Computed values

- FeTaCl2F6 (space group P4/m, #83): r²SCAN+U calculated band gap 2.3 eV
- Na2Sb (space group P-62m, #189): DFT (r2SCAN) net moment 0.0 μB per atom
- MoWC (space group Pmn2_1, #31): DFT (r2SCAN) bulk modulus 329 GPa
- half-Heusler LiInGe: DFT-PBEsol volume 21 Å³ per atom
- PbHgTe2 (space group P3m1, #156), two-dimensional crystal, number of layers: 3: PET-MAD-S 1.6+D3(BJ) (machine-learned potential) cleavage energy 0.3 J/m²
- ThPt2 (space group I4/mmm, #139): PBEsol with the coupling to phonons Sommerfeld coefficient γ 2.50 mJ/(mol K²)
- ordered Cd0.5Hg0.5Se (space group P-4m2, #115): PET-MAD-S 1.6 (machine-learned potential) energy of formation -0.5 eV per atom
- gallium (Ga) (space group Cmce, #64), at p = 20 GPa: DFT-PBE lowest optical phonon at the zone centre (negative if imaginary) 98.67 cm⁻¹
- YBi2O4Cl (space group P4/mmm, #123): PET-OMat-S (machine-learned potential) mean lattice thermal conductivity at 300 K 5.223 W/(m K), lattice thermal conductivity across the c axis at 300 K 7.470 W/(m K), lattice thermal conductivity along the c axis at 300 K 0.731 W/(m K), mean lattice thermal conductivity at 300 K with a single isotope of each element 5.240 W/(m K)
- diamond cubic tin, -1.6% axial strain in the [110] direction: DFT (r2SCAN) volume 35 Å³ per atom [measured: unstrained Sn (Fd-3m): volume 34.19 Å³/atom (diffraction)]
- Ge2Sn (space group I4_1/amd, #141): DFT-PBEsol density 5.481 g/cm³, mean distance to the nearest neighbour 2.548 Å, lattice constant a 4.217 Å, lattice constant c 17.99 Å, mean distance from the Sn site to its 4 nearest neighbours 2.629 Å
- Mg3Ag12Cd3Al2 (space group R32, #155): r²SCAN, for the best-conducting or the mean polarisation energy of the lowest plasmon for the best-conducting or the mean polarisation 8.07 eV
- Rb2Co2O5 (space group R-3m): r²SCAN+U density 3.06 g/cm³
- water (H2O) (space group Cmc2_1, #36): DFT (r2SCAN) static permittivity 3 [measured: H2O (ice, P63/mmc): static permittivity 94 (271 K)]
- Li4CdO3 (space group I-4m2): r²SCAN+rVV10 net moment 0.0 μB per atom
- LiCuGa2Te4 (space group I-4, #82): hybrid DFT (HSE06) calculated band gap 1.8 eV